Computed values

* KGe2N3 [Cmc21]: G0W0 with spin-orbit coupling computed bandgap 3.58 eV
* Sn6Sb2AsTe3 [C2/m, monoclinic]: r2SCAN+rVV10 computed bandgap 0.00 eV
* lead gallium chloride Pb3GaCl7 [C2/m, monoclinic]: DFT-HSE06 computed bandgap 4.00 eV
* strontium magnesium silicide Sr2Mg6Si3 [P-62m, hexagonal]: DFT-r2SCAN computed bandgap 0.00 eV
* CuIn5S8 [F-43m]: DD-r2SCANH with spin-orbit coupling computed bandgap 1.22 eV [experiment: CuIn5S8 (alloy, Fd-3m): band gap = 1.35 eV (0 K, intrinsic resistivity and Hall effect)]
* Rb2SbF5 [Cmcm]: DFT-HSE06 computed bandgap 6.12 eV
* rock salt BaS [Fm-3m, cubic]: GW (G0W0 from HSE06) computed bandgap 3.89 eV [experiment: band gap = 3.88 eV]
* Mn-Rh compound Mn2Rh [I4/mmm, tetragonal]: r2SCAN+rVV10 computed bandgap 0.00 eV
* ScSnMoO6 [P42nm]: DFT-HSE06 computed bandgap 2.32 eV
* molybdenum nitride MoN2 [P63/mmc, hexagonal]: DFT-HSE06 computed bandgap 1.58 eV
* europium vanadium oxide EuVO4 [I41/amd, tetragonal]: DFT-HSE06 computed bandgap 3.43 eV
* protoenstatite (MgSiO3): GW (G0W0 from r2SCAN) computed bandgap 8.31 eV [experiment: MgSiO3 (enstatite, Pbca): band gap = 8.8 eV (300 K, normal-incidence specular reflectance)]